Within r²SCAN, As6O25Si4Sn in R-3, rhombohedral is found to have a calculated least direct gap of 4.12 eV.
Within HSE, Cl3NiTl in P63/mmc, hexagonal is found to have a calculated least direct gap of 3.83 eV.
KLi3O4Ti in Fmm2, orthorhombic was studied in r2SCANh, where its calculated least direct gap equals 5.88 eV, its density equals 2.62 g/cm³ and its energy above competing phases equals 77 meV/atom.
anti-CdCl2-type Cs2O in R-3m was studied in HSE, where its calculated least direct gap equals 2.93 eV. As measured, it has a smallest direct gap of 2.2 eV (powder, 4.2 K, optical absorption).
Rb2CdO2 in Pbcn was studied in r²SCAN, where its calculated least direct gap equals 1.87 eV.
Within HSE, O9Sr3Ta2Zn in P-3m1, trigonal is found to have a calculated least direct gap of 5.28 eV.
Within HSE, BaN2RaZn in P4/nmm, tetragonal is found to have a calculated least direct gap of 1.27 eV and a calculated band gap with spin-orbit coupling of 1.17 eV.
Within HSE, AlF2H2K in P4/mmm, tetragonal is found to have a calculated least direct gap of 5.89 eV.